First-principles data

| formula | space group | system | method | remark | computed band gap [eV] | observed |
|---|---|---|---|---|---|---|
| C10H16N2S4 | P-1 | - | HSE | - | 4.0 | - |
| MgN₂Zn₂ | P3̄m1 | - | sX-LDA | - | 1.2 | - |
| Cl₄EuRb₂ | I4/mmm | - | HSE | - | 2.7 | - |
| MnNbO₆Sr₂ | I4/m | - | HSE | - | 1.8 | - |
| Ba₂BrCuO₂ | R3̄m | - | HSE | - | 3.9 | - |
| CaO₆Pb₂Ra₃ | P3̄m1 | - | HSE | - | 3.1 | - |
| Pd₃Te₈ | R3̄ | - | HSE | - | 0.0 | - |
| Sb₂Zn | I4₁22 | - | HSE | doubtful | 0.2 | - |
| Co₂NNiZn | P4/mmm | - | GGA-PBEsol | - | 0.0 | - |
| Ba₂GeS₂Se₂ | P2₁/m | on the lattice of Ba2SiSe2S2 | vdW-DF-cx | - | 1.9 | - |
| GaK₃Se₃ | C2/m | - | HSE | - | 3.2 | - |
| BrCClY₂ | P1 | - | HSE06+D3 | - | 1.7 | - |
| FeIrMn₃Pd₃ | P4mm | - | r²SCAN | - | 0.0 | - |
| Br₆KMgU | P3̄1c | - | HSE | - | 3.1 | - |
| LaY2Ni2B2N3 | I4/mmm | - | r²SCAN | - | 0.0 | - |
| C8H9F8N4NiP | P4/nmm | - | HSE | - | 3.7 | - |
| Pd3TaTeSe7 | Pm | - | HSE06+D3(BJ) | - | 0.0 | - |
| ScGaS2 | P63/mmc | - | HSE | - | 1.0 | - |
| L12 TiPd3 | Pm-3m | +3% uniaxial strain along [111] | HSE | - | 0.0 | - |
| Bi2OS2 | Ibam | +3% shear strain between [100] and [001] | mTASK | - | 2.4 | unstrained Bi2OS2 (tetragonal layered, CeOBiS2 type, P4/nmm): band gap = 0.99 eV (powder, diffuse reflectance) |
| BaCuFP | P4/nmm | on the lattice of BaMnPF | HISS | - | 0.0 | - |
| CdO | Fm-3m | -1.5% biaxial strain in the (110) plane | HSE | - | 0.9 | unstrained CdO (Fm-3m): optical gap = 2.5 eV (direct) |
| MgO | P4₂/mnm | - | PBEsol0 | - | 5.7 | MgO (Fm-3m): band gap = 7.83 eV |
| LaNiBi | F-43m | - | HSE | - | 0.6 | - |